Simulation summary

w-boron nitride (BN) in P6$_3$mc, at 4 GPa / DFT (PBEsol) / standard entropy at 298.15 K 6.680 J/(mol K); vs experimental value: BN (hexagonal, P63/mmc) at ambient pressure: standard entropy = 14.8 J/(mol K) (298 K)
WC-type NbN in P-6m2 / DFT (PBEsol) / standard entropy at 298.15 K 28.02 J/(mol K); vs experimental value: NbN (phase not stated): standard entropy = 8.25 cal/(mol K) (298 K)
hcp osmium (Os) / DFT (PBEsol) / standard entropy at 298.15 K 31.90 J/(mol K); vs experimental value: standard entropy = 32.6 J/(mol K) (298.15 K)
CuInS2 in R-3m / DFT (PBEsol) / standard entropy at 298.15 K 137.04 J/(mol K)
TlGaPAs in R3m / DFT (PBEsol) / standard entropy at 298.15 K 143.24 J/(mol K)
alpha-aluminum trihydride (AlH3), at 6 GPa / DFT (PBEsol) / standard entropy at 298.15 K 28.892 J/(mol K); vs experimental value: AlH3 (R-3c) at ambient pressure: standard entropy = 30 J/(mol K) (298.15 K, evaluated compilation)
Ga$_2$AlSb$_3$ in P3m1 / PET-OMAD-S (machine-learned potential) / standard entropy at 298.15 K 223.44 J/(mol K)
strontium nitride iodide (Sr2NI) in R$\bar{3}$m / PET-OMAD-S (machine-learned potential) / standard entropy at 298.15 K 151.24 J/(mol K)